Simulation summary

formula; space group; system; functional; remark; result; experiment
dipotassium monoxide (K2O); R-3m; -; vdW-DF3-opt2; -; "D_calc 2.24 g cm⁻³; energy relative to competing phases 62 meV/atom"; K2O (cubic, Fm-3m): density 2.32 g/cm³ (298 K)
H5K3O14P4; C2/c; -; the Bethe-Salpeter equation (on r2SCAN's bands); -; "total oscillator strength of the lowest bright exciton 0.35 per nm³; E(S1) − E(T1) 188.6 meV; oscillator strength of the first bright exciton along its strongest polarization direction 1.1 per nm³; S1 exciton binding energy (BSE) 1.313 eV; splitting between the lowest singlet and the lowest bright exciton 377 meV; energy difference ΔE between the first non-dark singlet state and the lowest singlet state 0.000 meV"; -
sodium lithium antimonide (NaLi2Sb); Fm-3m; -; GGA-PBEsol; -; theoretical energy gap 0.7 eV; -
nickel iron vanadium oxide (NiFe2VO6); R32; -; r²SCAN; -; "D_calc 5.38 g cm⁻³; energy relative to competing phases 59 meV/atom; energy of cohesion 5.41 eV atom⁻¹"; -
Y2OsBr2; R-3m; -; rev-vdW-DF2; -; "D_calc 6.44 g cm⁻³; energy relative to competing phases 252 meV/atom; Fermi-level density of states 0.37 per eV per atom"; -
Cl2Pt2Se; I-4m2; -; r²SCAN; -; "D_calc 7.76 g cm⁻³; energy relative to competing phases -37 meV/atom"; -
ScP3O8F2; P1; -; r²SCAN; without LO-TO splitting; highest phonon wavenumber at q = 0 (without LO–TO splitting) 1242 cm⁻¹; -
lead zirconium tin oxide (Pb2ZrSnO6); Pmm2; -; GGA-PBE; -; average volume per atom 15 Å^3/atom; -
CHf2N2V; P3m1; -; r2SCAN+rVV10; -; average volume per atom 11 Å^3/atom; -
Cd2SSe; P-4m2; -0.8% biaxial strain in the (001) plane; GGA-PBEsol; -; out-of-plane strain normal to (001) 1.159 %; -
GdAuSn intermetallic; P63mc; -; r²SCAN; -; "−ΔE_rxn for N2 uptake 2.17 eV per molecule; first-step gravimetric N2 capacity 3.0 %"; -
rock-salt lithium chloride; Fm-3m; -; GGA-PBE; -; average volume per atom 17 Å^3/atom; volume 17.00 Å³/atom (diffraction)